{"compound": "AlIrBr6", "space_group": "C2", "system": "at 600 K", "method": "r2SCAN+rVV10", "κ_lat [W/(m K)]": 2.2, "monoisotopic lattice thermal conductivity [W/(m K)]": 2.2, "κ_lat (grain size 100 nm) [W/(m K)]": 1.6, "lattice thermal diffusivity [mm²/s]": 1.4, "constant-volume heat capacity [MJ/(m³ K)]": 1.54, "heat-capacity-weighted phonon–phonon linewidth in per cent of frequency": 2.6}
{"compound": "epsilon-Au₃In", "method": "r2SCAN", "atomic volume [Å^3/atom]": 18.4, "expt.": "volume 17.98 Å³/atom (diffraction)"}
{"compound": "amorphous In62Si23Ga15 oxide", "method": "r2SCAN with HSE06's shift", "remark": "a learned potential made the glass", "n (λ = 633 nm)": 1.913}
{"compound": "inverse Heusler Fe₂MnGa", "method": "r2SCAN", "C11 [GPa]": 183, "C12 [GPa]": 139, "C44 [GPa]": 118}
{"compound": "LiNbO3-type MgTiO₃", "space_group": "R3c", "method": "r2SCAN+U", "atomic volume [Å^3/atom]": 10.2, "expt.": "MgTiO3 (R-3): volume 10.25 Å³/atom (diffraction)"}
{"compound": "tetragonal AgIn₅Se₈(001)/tetragonal Pb₂ZrTiO₆(110) [perovskite (100)] interface", "method": "r2SCAN+rVV10", "work of separation [J/m2]": 0.59, "minimum interfacial distance [Å]": 2.25}
{"compound": "KSn₂Br₅", "space_group": "I4/mcm", "method": "r2SCAN+rVV10", "ΔE_hull [meV per atom]": 0.0, "cohesive energy per atom [eV per atom]": 3.05, "D_calc [g/cm3]": 4.56, "formation enthalpy with spin-orbit coupling [eV per atom]": -1.134}
{"compound": "TiCu₂Al/O-terminated diamond(111) contact", "method": "r2SCAN", "γ_int [J/m2]": -6.44}
{"compound": "Ca₂Rh₅InSi₂", "space_group": "P4/mbm", "method": "r2SCAN", "Ca-3d N(EF) per eV per Ca atom": 0.14, "Rh-4d N(EF) per eV per Rh atom": 0.40, "In-5s N(EF) per eV per In atom": 0.025, "In-5p N(EF) per eV per In atom": 0.37, "Si-3p N(EF) per eV per Si atom": 0.18}
{"compound": "Fe₃VSb₂(PO₄)₆", "space_group": "P1", "method": "HSE06", "theoretical energy band gap [eV]": 2.47}
{"compound": "Sr₃(BO₃)₂", "space_group": "R3̄c", "method": "r2SCAN", "per cent change in a-axis length for a unit-cell volume change of 1 per cent": 0.12, "per cent change in c-axis length for a unit-cell volume change of 1 per cent": 0.75}
{"compound": "Ca₂IrAl₃", "space_group": "R3̄m", "method": "r2SCAN", "Ca-3d N(EF) per eV per Ca atom": 0.34, "Ir-5d N(EF) per eV per Ir atom": 0.55, "Al-3p N(EF) per eV per Al atom": 0.38}